Calculated properties

* HgSO4 [C2]: r2SCANh E_form -1.11 eV per atom [measured: HgSO4 (Pmn21): formation enthalpy = -704.17 kJ/mol (298 K)]
* stishovite (O2Si), -1.2% axial strain in the [110] direction: PBEsol wavenumber of the lowest-lying optical phonon at the Brillouin zone centre (negative if imaginary) 214.2 cm⁻¹, direction-averaged lattice contribution to the thermal conductivity at 300 K 92.06 W m⁻¹ K⁻¹, lattice contribution to the thermal conductivity normal to the c axis at 300 K 74.97 W m⁻¹ K⁻¹, c-axis κ_lat at 300 K 126.2 W m⁻¹ K⁻¹, Tr(κ_L)/3 at 300 K with zero isotopic mass variance 94.30 W m⁻¹ K⁻¹ [measured: unstrained O2Si (P42/mnm): thermal conductivity = 80 W/(m K) (single crystal, 295 K, time-domain thermoreflectance)]
* monoclinic ordered HfS0.75Se1.25 [Cm, #8], two-dimensional structure, 2L: optB88-vdW (remark: doubtful) valence band maximum below the vacuum level 5.77 eV
* trigonal ordered Sn0.875Si0.125 [P3m1, #156], +1.5% (10-10) biaxial strain, out-of-plane dimension fixed: PBE0 (remark: doubtful: the step to a band edge, which was taken from another method's bands, may not hold here) calculated E_g 0.29 eV
* trigonal Bi2CaMg2 [P-3m1, #164]: r2SCAN calculated E_g 1.10 eV
* breithauptite (NiSb) [P63/mmc]: PET-OMAD-S (machine-learned potential) (remark: without LO-TO splitting) ω_max(Γ) 257 cm⁻¹
* tetragonal FeO6RhSr2 [I4/mmm, #139]: r2SCAN E_form -2.05 eV per atom
* trigonal HfP2Zn [P3m1, #156]: HSE06 magnetic moment per atom 0.00 Bohr magnetons per atom
* monoclinic SSe3SnTi [Pm, #6], two-dimensional structure, 3L: LDA work function Φ 5.90 eV
* cubic H6InRb2Rh [Fm-3m, #225]: HSE06 volume per atom 15.1 Å3/atom
* LiNiO2 [C2/m]: r2SCAN+U maximum atomic magnetic moment μ_max 1.42 μB, magnetisation μ_0M 0.35 T, absolute spin polarisation at the Fermi level 100 %, energy advantage of parallel spin alignment over the best alternative arrangement 7 meV per magnetic atom
* triclinic AlBe2O6V [P-1, #2]: r2SCAN+U bulk modulus 190 GPa